DFT results

* monoclinic Cs2Cu2F7 (C2/m, monoclinic): r2SCAN meta-GGA n-type DOS effective mass 21 m_e, effective density of states at the conduction band edge at 300 K 2.4e+21 per cm³, spacing of the two lowest conduction bands in the spin channel of the CBM 0.52 eV, effective mass (holes) 9.6 m_e, mh* (DOS) 12 m_e, hole effective density of states (Nv) at 300 K 1.1e+21 per cm³
* monoclinic Y2Cl3 (C2/m, monoclinic), conduction-band electrons: r2SCAN+SOC (remark: The undoped crystal's own electrons and holes change the coefficient by 10 μV/K or more up to 10¹⁸ per cm³ at 600 K and up to 10¹⁹ at 900 K, and the second set's often at heavier doping and lower temperature too. Those values hang on the gap, and on giving electrons and holes the same relaxation time. r2SCAN usually makes a gap too narrow. HSE06 gives these bands a gap of 1.22 eV) thermoelectric power at 600 K and a carrier density of 1e+18 cm⁻³ -692 μV/K, thermoelectric power at 600 K and a carrier density of 1e+19 cm⁻³ -522 μV/K, thermoelectric power at 600 K and a carrier density of 1e+20 cm⁻³ -327 μV/K, thermoelectric power at 600 K and a carrier density of 1e+21 cm⁻³ -154 μV/K
* rhombohedral Ti2FeRhSb2 (R3m, rhombohedral): r2SCAN meta-GGA shear modulus 61.6 GPa, tensile modulus 158 GPa, Poisson's ratio (μ) 0.29, theoretical density 7.48 g/cm^3, hydrostatic bulk modulus 124 GPa, universal elastic anisotropy index 0.03
* tetragonal LaZn2Ge2 (P4/nmm, tetragonal): r2SCAN meta-GGA 4s orbital population per Ge atom (occupied states) 1.6, EF-referenced center of mass of the occupied Ge 4s partial DOS -9.08 eV, 4p orbital population per Ge atom (occupied states) 3.4, EF-referenced center of mass of the occupied Ge 4p partial DOS -3.42 eV
* trigonal AgCu(BF4)2 (P-3m1, trigonal): r2SCAN meta-GGA electric field gradient Vzz at Ag -3.48 ×10²¹ V/m², Ag-site field-gradient asymmetry parameter 0.00, electric field gradient Vzz at Cu -1.11 ×10²¹ V/m², Cu-site field-gradient asymmetry parameter 0.00, Cu quadrupolar coupling constant CQ (absolute value) 5.91 MHz, maximum copper nuclear quadrupole resonance (NQR) frequency 2.95 MHz
* hexagonal ZnIn2S4 (P63mc, hexagonal): HSE06 hybrid DFT electronic contribution to the dielectric constant 6.20, real part of the refractive index 2.49, Δn 0.044, sub-bandgap reflectance 0.182, αe 24.1 Å³ per formula unit; vs measured: ZnIn2S4 (R3m): refractive index = 2.5 (single crystal, at 480 nm, interference fringes at 10 micrometre wavelength); ZnIn2S4 (layered): electronic permittivity = 6 (in the basal plane, 300 K, infrared)
* triclinic La7BiAuTa7O32 (P1, triclinic): r2SCANh theoretical Eg^dir 2.04 eV, theoretical band-gap energy (incl. SOC) 2.07 eV, theoretical density 8.03 g/cm^3, E_compound − E_competing phases 50 meV/atom
* monoclinic Cd2Sn2Sb3P (C2, monoclinic): r2SCAN+SOC (remark: The undoped crystal's own electrons and holes change the coefficient by 10 μV/K or more up to 10¹⁸ per cm³ at 300 K, up to 10¹⁹ at 600 K and up to 10²⁰ at 900 K, and the second set's often at heavier doping and lower temperature too. Those values, of which some even have their sign reversed, hang on the gap, and on giving electrons and holes the same relaxation time. r2SCAN usually makes a gap too narrow. HSE06 gives these bands a gap of 0.26 eV) Seebeck coefficient α without doping (third most conductive axis, T = 600 K) -88 μV/K, Seebeck coefficient α without doping (third most conductive axis, T = 900 K) -94 μV/K
* cubic Ti3TlC (Pm-3m, cubic): r2SCAN meta-GGA density of states at the Fermi level with spin-orbit coupling 0.57 per eV per atom
* monoclinic Cs3NaTh2S6 (C2/m, monoclinic): r2SCAN+rVV10 distance to the convex hull 0.0 meV/atom, cohesive energy per atom 4.84 eV per atom, theoretical density 4.80 g/cm^3, formation energy per atom including spin-orbit coupling -1.957 eV per atom
* orthorhombic K2Sb(SO4)F3 (P212121, orthorhombic): r2SCAN meta-GGA theoretical Eg^dir 5.39 eV, theoretical band-gap energy (incl. SOC) 5.30 eV
* monoclinic La4PtAl (P21/m, monoclinic): r2SCAN meta-GGA density of states at the Fermi level 0.99 per eV per atom
* F-43m ScPtSb(110) on P21/c As2Se3(010): r2SCAN+rVV10 with HSE06 band edges valence band offset of the film with respect to the substrate 1.29 eV, conduction band offset of the film with respect to the substrate 0.106 eV
* orthorhombic NaCdVO4 (Cmcm, orthorhombic): r2SCAN meta-GGA F_vib including zero-point energy at 50 K 63 meV/atom, F_vib including zero-point energy at 100 K 61 meV/atom, F_vib including zero-point energy at 200 K 48 meV/atom, F_vib including zero-point energy at 298 K 28 meV/atom, F_vib including zero-point energy at 600 K -71 meV/atom, F_vib including zero-point energy at 1000 K -258 meV/atom
* orthorhombic TaMn2B4 (Immm, orthorhombic): DFT (PBEsol) DOS within ~0.2 eV of EF 0.354 states/eV per atom, spin polarization near the Fermi level -16.66 %, largest on-site spin moment 1.825 μB
* triclinic C12H16N2O (P-1, triclinic): r2SCAN+rVV10 formation energy -0.10 eV per atom
* Ca3Pd4As4 (Immm), neutral Ca vacancy, Ca-rich: r2SCAN meta-GGA ΔEf 3.73 eV
* tetragonal Co3Zn (P4/mmm, tetragonal): r2SCAN meta-GGA total magnetic moment per atom 1.30 Bohr magnetons per atom
* Bi5O7F (C2/m): r2SCAN+rVV10 formation energy -1.43 eV per atom
* CaLaCu2Ge4 (Amm2): r2SCAN meta-GGA volume per atom 19.6 Å³ per atom
* monoclinic ordered Ga0.75Al0.25N (Cm, monoclinic): r2SCAN meta-GGA Fröhlich-model mass m* of valence-band holes 2.0 m_e, Fröhlich-model mass m* of conduction electrons 0.22 m_e
* Ba2(BO3)I (P-3m1): r2SCAN meta-GGA hole Fröhlich polaron binding energy 225 meV, binding energy Eb of the Frohlich electron polaron 97 meV
* tetragonal Ca2Rh5InGa2 (P4/mbm, tetragonal): r2SCAN meta-GGA width of the photon-energy range with hyperbolic dispersion 0.00 eV, average interband ε₂ between 800 and 2500 nm 34
* epsilon-FeSi (P213): r2SCAN meta-GGA volume per atom 11.0 Å³ per atom